Calculated properties

RbNaSe (1 0 0) (space group P4/nmm), 7.2 Å thick
functional: DFT-HSE06
mean distance to the nearest neighbour: 2.985 Å
distance between the film's outermost nuclei: 5.061 Å
shortest distance between two atoms: 2.737 Å

BaP2 (space group P2_1/c), holes
functional: r²SCAN with spin–orbit coupling
remark: The undoped crystal's own electrons and holes change the coefficient by 10 μV/K or more up to 10¹⁸ per cm³ at 600 K and up to 10¹⁹ at 900 K, and the second set's often at heavier doping and lower temperature too. Those values hang on the gap, and on giving electrons and holes the same relaxation time. r2SCAN usually makes a gap too narrow. HSE06 gives these bands a gap of 1.12 eV
Seebeck coefficient at 300 K (doping 1e+18 per cm³): 542 μV/K
Seebeck coefficient at 300 K (doping 1e+19 per cm³): 350 μV/K
Seebeck coefficient at 300 K (doping 1e+20 per cm³): 189 μV/K
Seebeck coefficient at 300 K (doping 1e+21 per cm³): 83 μV/K

Na3AgO2(001)/BaSrTi2O6(110) [perovskite (100)] interface
functional: r²SCAN+rVV10
work of separation: 1.93 J/m²
shortest distance across: 2.01 Å
interface dipole: -4.28 eV

Pr2Te4O11 (space group C2/c)
functional: DFT-r2SCAN
elastic constant (C44): 36.0 GPa
elastic constant (C55): 39.4 GPa
elastic constant (C66): 43.5 GPa
elastic constant (C15): -16.5 GPa
elastic constant (C25): -10.8 GPa
elastic constant (C35): -18.5 GPa

SrCa2SnTe4 (space group P2/m)
functional: r²SCAN+rVV10
elastic constant (C11): 71.7 GPa
elastic constant (C12): 20.8 GPa
elastic constant (C13): 31.0 GPa
elastic constant (C22): 72.3 GPa
elastic constant (C23): 29.6 GPa
elastic constant (C33): 64.2 GPa

YAlSi2 (space group P-3m1)
functional: DFT-r2SCAN
remark: metallic, and in good metals electrons carry most of the heat
electronic thermal conductivity by Wiedemann Franz at 300 K: 29 W/(m K)
bulk over shear modulus: 2.06
longitudinal sound speed: 6.19 km/s
transverse sound speed: 3.36 km/s
mean sound speed: 3.75 km/s
Debye temperature: 414 K
minimum lattice thermal conductivity: 0.99 W/(m K)

ordered In0.8Ga0.2P0.6As0.4 (space group Imm2)
functional: PET-OMat-S (machine-learned potential)
volume: 26.5 Å³/atom

MoSb2S (space group C2/m)
functional: DFT-r2SCAN
nearest neighbours (Mo–S): 2.37 Å
nearest neighbours (Sb–Sb): 2.84 Å

Mg2Cr3TiS8 (space group R-3m)
functional: DFT-r2SCAN
gap slope with pressure: 1.4 meV/GPa
computed gap slope with log volume: -0.12 eV
computed least direct gap slope with log volume: -0.41 eV
log moment slope with log volume: 0.36
hydrostatic bulk modulus: 86.6 GPa

4H-SiC, B–Be complex (B(C)–Be(Si))
functional: DFT-HSE06
remark: B_C–Be_Si(+3) can rearrange into a lower defect; B_C–Be_Si can rearrange into a lower defect
binding energy (positive if they attract) (B_C(+1) + Be_Si(0) + 2 h⁺ → B_C–Be_Si(+3)): 3.37 eV

C10H7N3O (space group P-1)
functional: DFT-HSE06
computed least direct gap: 3.37 eV
computed band gap with spin-orbit coupling: 3.22 eV

BaRhAuBi2 (space group P2_1/m)
functional: r²SCAN+rVV10
interband ε2 (3 eV): 8.3
interband ε2 (5 eV): 7.5

monoclinic Ba2TiO4, electrons as charge carriers
functional: r²SCAN with spin–orbit coupling
Seebeck coefficient at 600 K (doping 1e+18 per cm³): -675 μV/K
Seebeck coefficient at 600 K (doping 1e+19 per cm³): -478 μV/K
Seebeck coefficient at 600 K (doping 1e+20 per cm³): -289 μV/K
Seebeck coefficient at 600 K (doping 1e+21 per cm³): -136 μV/K

Ti3TaSn2C3 (space group P2_1/m)
functional: DFT-r2SCAN
magnetic moment: 0.00 μB/atom

CaRh3GaGe (space group P-6m2)
functional: DFT-r2SCAN
interband ε2 (0.5 eV): 18
interband ε2 (0.75 eV): 36
interband ε2 (1 eV): 36
interband ε2 (1.25 eV): 20
interband ε2 (1.5 eV): 18
interband ε2 (2 eV): 16

GaHTe (space group Cm)
functional: r²SCAN+rVV10 shifted to the HSE06 gap
computed onset above band gap: 0.88 eV
onset of direct absorption at 10 per μm: 3.17 eV
direct absorption at 589 nm: 0.00 per μm
efficiency of an ideal solar cell 0.5 μm thick by direct absorption: 5.5 %

K4SnSe4 (space group Pnma)
functional: r²SCAN+rVV10
energy above hull: 0.0 meV/atom
cohesive energy: 3.20 eV/atom
density: 3.21 g/cm³
formation energy with spin-orbit coupling: -1.204 eV/atom
measured: K4SnSe4 (orthorhombic): density = 3.13 g/cm³ (single crystal, calculated from X-ray cell)

Mg8PdZn2 (space group C2/m)
functional: DFT-r2SCAN
interband ε2 (0.5 eV): 118
interband ε2 (0.75 eV): 51
interband ε2 (1 eV): 34
interband ε2 (1.25 eV): 38
interband ε2 (1.5 eV): 43
interband ε2 (2 eV): 20

K2MgSnS4 (space group I-4)
functional: r²SCAN+rVV10
volume: 27.3 Å³/atom

Fm-3m MnS(100) on Fm-3m SrTe(100)
functional: r²SCAN+rVV10
work of separation: 0.49 J/m²
shortest distance across: 3.01 Å
interface dipole: 0.43 eV

La2PdCu5 (space group Cmcm)
functional: DFT-r2SCAN
electrons per atom (filled shells, La 5d): 2.3
band centre from the Fermi level (filled shells, La 5d): -2.58 eV
electrons per atom (filled shells, La 4f): 0.2
band centre from the Fermi level (filled shells, La 4f): -2.15 eV
electrons per atom (filled shells, Pd 4d): 9.3
band centre from the Fermi level (filled shells, Pd 4d): -3.18 eV

HfGeTe4(010)/BP(110) interface
functional: r²SCAN+rVV10
work of separation: 0.30 J/m²
shortest distance across: 2.36 Å
interface dipole: -0.74 eV

NaCl-type ZnS
functional: r²SCAN+rVV10
volume: 16.0 Å³/atom
measured: ZnS (4-layer polytype, P63mc): volume = 19.81 Å³/atom (diffraction)

ordered Na1.5Li0.5BiO3 (space group C2/m)
functional: DFT-r2SCAN
energy above hull: 92 meV/atom
cohesive energy: 3.66 eV/atom
density: 6.16 g/cm³
formation energy with spin-orbit coupling: -1.382 eV/atom